Calculations on InScN2 [R3m] with DFT-LDA yield an average volume per atom of 15 Å^3/atom.
Calculations on NaLiPdH4 [Pmmm] with HSE yield an enthalpy of formation of -0.3 eV/atom.
With GGA-PBEsol, we obtain for Se substituting for P in In3AlP4 [P-42m] (under -2.4% of biaxial strain in the (001) plane, 25% Se) a calculated largest energy gap near the Fermi level of 0.710 eV and a calculated HOMO-LUMO energy gap ΔEHL of 0.000 eV. When In3AlP4 (alloy, P63mc) is measured, the band gap is 2.05 eV (nanostructure, 300 K, cathodoluminescence).
With HSE, we obtain for PdGeS3 [Pmma] a net magnetization of 0.0 Bohr magnetons per atom.
With GGA-PBEsol, we obtain for beta-NiGa a C44 of 94.94 GPa, a direction-averaged ωp of 7.289 eV, a ρ0λ averaged over transport directions of 7.001 10⁻¹⁶ Ω m² and a VRH Poisson's ratio of 0.375.
Calculations on Co2 O5 Sr2 [No. 9] with r2SCAN+U yield an enthalpy of formation of -2.1 eV/atom.
With GGA-PBEsol, we obtain for K1 Na2 Nb2 O4 [No. 166] an enthalpy of formation of -2.0 eV/atom.
With PBE+D3(BJ), we obtain for a sheet of 3R-NbS2 [R3m] (1 layer) an energy of cleavage of 0.5 J/m2.